Computed values

SrCu2S2 (Pnma) (at 300 K) was studied in r²SCAN, where its median mean free path Λ of thermal energy carriers equals 20 nm, its median velocity of the phonons responsible for heat conduction equals 2.3 km s⁻¹ and its median phonon lifetime (heat-carrying modes) equals 6.6 ps.

Within r²SCAN, ScAlO3 perovskite (Pnma) is found to have a V/N of 9.3 Å³ per atom. Experiment gives ScAlO3 (Pnma) a volume of 9.30 Å³/atom (diffraction).

The (10-11) facet of Ba3TeS2 (P-3m1, no. 164) (terminated by half a plane of Te over Ba, from the bulk band edges) was studied in r2SCAN+rVV10, where its conduction band minimum below the vacuum level equals 2.75 eV.

Cs3TbF6 (Fm-3m, no. 225) was studied in HSE06 (remark: 4f levels left out), where its calculated VBM–CBM gap equals 7.67 eV.

Within r²SCAN, FePt9Ga2 (P4/mmm, no. 123) is found to have a 4p-projected electron count per Ga site in the occupied bands of 2.1 and a DOS-weighted average of E − E_F over occupied Ga 4p states of -5.01 eV.

Within PBEsol, Ca3CoC4 (C2/m) is found to have a V/N of 14.9 Å³ per atom.

PtS (Fm-3m) was studied in PBEsol, where its enthalpy of formation equals -0.06 eV/atom. In experiments on PtS (cooperite, P42/mmc), the formation enthalpy is -81.6 kJ/mol.

Within r2SCAN and r2SCAN+rVV10, Ag2MgSiTe4 (I-42m, no. 121) is found to have a total (electronic + ionic) dielectric constant of 9.8.

Within r2SCAN+rVV10, Hf2Se3S (Pmn21, no. 31) (at 300 K) is found to have a lattice thermal conductivity (κ_l) along [100] of 11 W m⁻¹ K⁻¹, a b-axis lattice thermal conductivity of 9.5 W m⁻¹ K⁻¹ and a lattice thermal conductivity along the c axis of 1.6 W m⁻¹ K⁻¹.

lithium zinc bromide (Pnma, no. 62) was studied in r²SCAN, where its incompressibility equals 21 GPa.

Within HSE06 with spin–orbit coupling, electrons in BaIn2Te4 (Cccm) is found to have a maximum S²σ/τ at room temperature of 5.0 ×10¹⁰ W/(m K² s), a maximum S²σ/τ at 600 K of 15 ×10¹⁰ W/(m K² s) and a maximum S²σ/τ at 900 K of 26 ×10¹⁰ W/(m K² s).

MgZnTe2 (R3m, no. 160) was studied in r2SCAN+rVV10, where its modulus of elasticity in shear equals 17 GPa and its Young's modulus E equals 46 GPa.

Within r²SCAN, K(NH3)2NH2 (C2221) (remark: signs depend on the cell's orientation) is found to have a SHG coefficient d14 of 0.10 pm/V.

C14H12BrNO4 (C2) was studied in r2SCAN+rVV10, where its nearest-neighbour bond length d(H–N) equals 1.04 Å, its nearest-neighbour bond length d(H–O) equals 1.05 Å, its nearest-neighbour bond length d(C–H) equals 1.08 Å, its nearest-neighbour bond length d(C–O) equals 1.23 Å, its nearest-neighbour C–C distance equals 1.38 Å and its nearest-neighbour bond length d(C–Br) equals 1.91 Å.

Within r²SCAN, Dy2SnS5 (Pbam, no. 55) (remark: 4f levels left out) is found to have an E above hull of 17 meV per atom, a crystal density of 6.04 g cm⁻³ and a formation energy per atom including spin-orbit coupling of -1.668 eV/atom.

Within r2SCAN+U, Na2Cr(CO3)(PO4) (P21/m, no. 11) is found to have a b-axis electron effective mass of 2.0 mₑ.

InNb6Te8 (P-6, no. 174) was studied in r²SCAN, where its R at λ = 450 nm equals 43 %, its R at λ = 550 nm equals 45 %, its R at λ = 633 nm equals 47 % and its R at λ = 650 nm equals 47 %.

Within optB88-vdW, a neutral O vacancy (site 3 of 4) in WTi2IrO8 (Cmm2) (24-atom cell) is found to have an average DOS within approximately ±0.4 eV of the Fermi level of 0.152 states/eV per atom.

La6ScAg5 (Cmmm) was studied in r²SCAN, where its elastic constant C44 equals 16.8 GPa, its elastic constant C55 equals 22.6 GPa and its elastic constant C66 equals 11.9 GPa.

Sc4In4Te7Se (R3m) was studied in MACE-MPA-0 (machine-learned potential), where its C44 equals 16.63 GPa, its ω_max(Γ) of the simulation cell equals 225.8 cm-1, its mixing energy relative to ScInTe2 and ScInSe2 in the R3m structure equals -0.321 meV per atom, its Voigt-Reuss-Hill Poisson ratio ν_VRH equals 0.240, its longitudinal sound speed in the polycrystalline material equals 3.059 km s⁻¹ and its transverse sound velocity v_t of the polycrystalline aggregate equals 1.790 km s⁻¹.

CaZrV2O7 (C2, no. 5) was studied in r2SCAN with spin–orbit coupling, where its magnetocrystalline anisotropy coefficient equals 0.0009 MJ/m³, its MAE equals 0.0004 meV per magnetic atom and its spin-only magnetisation equals 0.15 T.

trinickel tetraselenide (Fd-3m, no. 227) was studied in r²SCAN, where its maximum local magnetic moment equals 0.47 μB, its magnetisation μ_0M equals 0.04 T and its magnitude of the spin polarisation of the Fermi-level density of states equals 57 %.

HfGeTe4 (Cmc21, no. 36) was studied in r2SCAN+rVV10, where its magnitude of the Ge quadrupole coupling constant equals 57.4 MHz and its highest ν_NQR(Ge) equals 9.51 MHz.

Within r²SCAN, Zn6Ga8Sn (R-3, no. 148) is found to have a calculated VBM–CBM gap of 0.00 eV.